Calculated properties

- NaZn4Bi3 [R-3m]: r²SCAN calculated electronic band gap 0.00 eV
- yttrium aluminum oxide (YAlO$_3$) [R$\bar{3}$c]: r²SCAN+rVV10 calculated electronic band gap 5.65 eV
- ordered Na$_{0.5}$Li$_{1.5}$ZnI$_4$ [P$\bar{4}$]: r²SCAN+rVV10 calculated electronic band gap 3.93 eV
- epsilon-Bi$_2$O$_3$, (001) surface, 5.6 Å thick film: HSE06@PBE calculated electronic band gap 2.53 eV [experimental value: bulk Bi2O3 (α, monoclinic, P21/c): band gap 2.85 eV]
- Al$_2$PBr [R3m]: r²SCAN calculated electronic band gap 0.78 eV
- Ga2AlPAs2 [I-4m2]: GGA-PBEsol calculated electronic band gap 1.27 eV
- ordered Ta$_{0.5}$Nb$_{0.5}$P [Imm2], uniaxial strain ∥ [010]: +1%, transverse dimensions constant: GGA-PBE calculated electronic band gap 0.00 eV
- rubidium barium bismuth iodide (Rb$_3$Ba$_2$BiI$_4$) [P6$_3$/mmc]: r²SCAN calculated electronic band gap 1.19 eV
- cesium zinc antimonide (Cs$_2$ZnSb$_4$) [I$\bar{4}$2d]: GGA-PBE calculated electronic band gap 0.57 eV
- kesterite-type Cu$_2$ZnGeSe$_4$: HSE calculated electronic band gap 1.05 eV [experimental value: band gap 1.38 eV (powder, diffuse reflectance)]
- gallium indium phosphide (GaIn$_2$P$_3$) [P3m1]: HSE calculated electronic band gap 1.44 eV
- TiSi$_2$C$_3$ [I$\bar{4}$m2], (001)-plane biaxial strain: +2%: GGA-PBE calculated electronic band gap 0.88 eV